Computed values

We ran GFN1-xTB (tight binding) on Mo1 S8 Ta1 Ti2 (Pmm2) (remark: doubtful: it relaxed to a cell whose proportions differ from the given one's by over 8%) and found that its atomic volume is 17.0 Å^3/atom. When Al2 Au3 La1 (Cmcm) is calculated with r2SCAN meta-GGA, the 44 component of the elastic stiffness tensor in Voigt notation is 48.7 GPa, the 55 component of the elastic stiffness tensor in Voigt notation is 38.1 GPa and the 66 component of the elastic stiffness tensor in Voigt notation is 26.5 GPa. We ran r2SCAN meta-GGA on Cu2ZnO4 (R3m) and found that its vibrational contribution to the free energy at 50 K is 62 meV/atom, its vibrational contribution to the free energy at 100 K is 61 meV/atom, its vibrational contribution to the free energy at 200 K is 53 meV/atom, its vibrational contribution to the free energy at 298 K is 37 meV/atom, its vibrational contribution to the free energy at 600 K is -48 meV/atom and its vibrational contribution to the free energy at 1000 K is -217 meV/atom. When Rh at the Ti position in anatase TiO<sub>2</sub> (sublattice concentration 1/10) is calculated with PBEsol+SOC (remark: doubtful: the moment doesn't fit the electron count, so bands are partly filled on this k-mesh), the net spin magnetisation per cell is 0.834 μB, the max. atomic spin moment m<sub>s</sub> is 0.494 μB and the largest orbital moment magnitude on any atom is 0.473 μB. When RbBa2Mn2F11 (I4/mmm) is calculated with r²SCAN+U, the hole effective mass in the ab plane is 13 m₀. We ran r2SCAN meta-GGA on Ca1 Ir1 O6 Y1 (P-31c) and found that its magnetic polarization J is 0.19 T and its Fermi-level spin polarization is 100 %. We ran r2SCAN meta-GGA on F8 K1 Na2 Pb1 (P2/m) and found that its maximum local spin magnetic moment μ<sub>spin</sub> within a sphere is 0.48 μB. When O2 Sb1 Sc1 (R-3m) is calculated with r2SCAN meta-GGA, the net spin moment is 0.00 μ_B/atom. When Rh1 Zr3 (Pm-3n) is calculated with r2SCAN meta-GGA, the theoretical density is 7.850 g cm⁻³, the average nearest-neighbor distance is 2.791 Å, the lattice parameter along the a axis is 5.421 Å and the ⟨d<sub>NN</sub>⟩ (Zr site, 14-fold coordination) is 3.150 Å. In experiments on Rh1 Zr3 (amorphous), the density is 7.5 g/cm³ (melt-spun metallic glass, nominal composition). We ran r2SCAN meta-GGA on glaserite-type K<sub>3</sub>ScV<sub>2</sub>O<sub>8</sub> and found that its magnitude of the V quadrupole coupling constant is 3.38 MHz and its highest-frequency V NQR line is 0.724 MHz. We ran r²SCAN+rVV10 shifted to the HSE06 gap on Br6 Pb1 Pt1 (C2/c) and found that its calculated E<sub>onset</sub> − E<sub>g</sub> is 0.07 eV, its direct absorption edge (α = 10 μm⁻¹) is 2.73 eV, its direct absorption coefficient at 589 nm is 0.00 per μm and its maximum theoretical PV efficiency for a 0.5-micrometer-thick absorber (direct absorption only) is 10.7 %. When Ba1 Ga2 O10 Sc2 Sr3 (P1) is calculated with Slack's formula on r²SCAN's elastic constants, the Slack-model lattice thermal conductivity κ<sub>L</sub> at 300 K is 6.3 W m⁻¹ K⁻¹. When zirconium replacing titanium at the interface of C54 TiSi<sub>2</sub>(311) on Si(111) (1.3·10¹⁴ at./cm²) is calculated with r2SCAN meta-GGA (remark: the contact is strongly strained; an idealized interface; this method failed its lab check), the ΔE (interstitial in Si bulk minus main interface site) is 3.92 eV, the E(X_Ti, C54-TiSi<sub>2</sub> layer 1) − E(X, main interface site) is 0.00 eV, the substitutional impurity energy on the Ti site in the second atomic layer of C54-TiSi<sub>2</sub>, relative to the main interface site is 0.12 eV and the site energy of the impurity at a bulk Ti lattice site in C54-phase TiSi<sub>2</sub> with respect to the main interface site is 0.22 eV. We ran r2SCAN meta-GGA on the (151) surface of Al1 Ga1 Mo1 (Cmcm) and found that its workfunction is 4.26 eV. We ran HSE06 hybrid DFT on Al2 Br8 In1 (C2/m) and found that its calculated electronic band gap is 0.91 eV. We ran r2SCAN meta-GGA on As6 Ba3 Cu2 Mg1 Mn6 Te2 (Imm2) and found that its formation energy with respect to competing phases is 53 meV/atom and its cohesive energy E<sub>c</sub> is 3.69 eV/atom. We ran r²SCAN with HSE06 band edges on Zr on GaSb(110) (remark: this method failed a lab check: a barrier's change between two contacts on one III–V crystal; this method failed a lab check: a barrier's change between two nitrides or other such compounds on Si or Ge) and found that its electron injection barrier is 0.400 eV and its hole injection barrier is 0.138 eV. We ran r²SCAN+rVV10 and r²SCAN on S1 Se2 (C2) and found that its 46 component of the elastic stiffness tensor in Voigt notation is 5.7 GPa. We ran r2SCAN meta-GGA on Bi1 Co1 Sc1 (F-43m) and found that its total DOS at the Fermi energy calculated with SOC is 0.88 per eV per atom. When Zn in place of Ge at the interface of GaAs on Ge(001) (1.55×10¹⁴ per cm²) is calculated with HSE06 hybrid DFT, the energy change on moving the impurity from bulk germanium to the interface is -0.71 eV. When Pd2AgZn (P4/mmm) (spin-orbit: if heavy) is calculated with r2SCAN meta-GGA, the r2SCAN resistivity of a square wire of width 8 nm at 300 K, including any spin-orbit correction is 20.0 micro-ohm cm. When Au1 Ca2 Ni2 (Immm) is calculated with DFT (PBEsol), the lowest zone-centre optic mode frequency (negative when imaginary) is 87.29 cm-1, the dimensionless electron–phonon coupling λ<sub>el</sub>-ph is 0.200 and the electronic mean free path at T = 300 K is 14.07 nm. When Li1 Np1 S1 Se1 (R3m) is calculated with r2SCAN meta-GGA, the hole effective mass in the ab plane is 0.68 m₀ and the m<sub>h</sub>* along c is 2.5 m₀. When the (110) surface of CaZnO2 (Pna21) (ending in ZnO over ZnO, from the bulk band edges) is calculated with r2SCAN meta-GGA, the surface IP is 6.75 eV. We ran MVS on the (100) surface of Al1 La2 Ru2 (Immm) (6.0 Å thick film) and found that its calculated electronic band gap is 0.00 eV. We ran r2SCAN meta-GGA on GeSi7 (P-43m) and found that its rms deviation of silicon atoms from their equilibrium positions along one axis at 0 K is 4.8 pm, its rms deviation of silicon atoms from their equilibrium positions along one axis at 300 K is 7.7 pm, its rms deviation of germanium atoms from their equilibrium positions along one axis at 0 K is 4.0 pm and its rms deviation of germanium atoms from their equilibrium positions along one axis at 300 K is 7.7 pm. When a neutral In-site vacancy in Bi1 In1 Se1 (Pnma) (In-rich) is calculated with r²SCAN+rVV10 (remark: ends as Bi on In's site beside a vacancy of Bi), the formation energy of the unrelaxed defect is 3.33 eV and the total magnetic moment change ΔM is 1 μB. We ran r2SCAN meta-GGA on rock salt PdH and found that its elastic shear modulus is 37.9 GPa, its E-modulus is 107 GPa, its Poisson's ratio is 0.41, its theoretical density is 10.3 g cm⁻³, its bulk modulus is 188 GPa and its universal elastic anisotropy index is 2.3. As measured, it has a bulk modulus of 187 GPa (polycrystal, X-ray diffraction in a diamond anvil cell). We ran optB86b-vdW on neutral antisite Te on the Pb sublattice (site 4 of 4) in Pb8 S1 Te7 (P-1) (32-atom cell, μ<sub>i</sub> = μ<sub>i</sub>(pure element)) (remark: doubtful: it includes the strain energy of another functional's geometry) and found that its E<sub>f</sub> is 1.90 eV. We ran r2SCAN meta-GGA on LiP (P21/c) (at 300 K) and found that its intragrain lattice thermal conductivity along a for a grain size of 100 nm is 1.5 W m⁻¹ K⁻¹, its b-axis κ<sub>ph</sub> within one 100 nm crystallite is 2.6 W m⁻¹ K⁻¹ and its κ<sub>L</sub> ∥ c (within one 100 nm grain) is 1.3 W m⁻¹ K⁻¹. When La2Co3Sn (R-3m) is calculated with r2SCAN meta-GGA, the DOS(E<sub>F</sub>) is 0.72 per eV per atom. When Cd4ZnGe2Te7 (P3m1) is calculated with r2SCAN meta-GGA, the net spin moment is 0.00 μ_B/atom.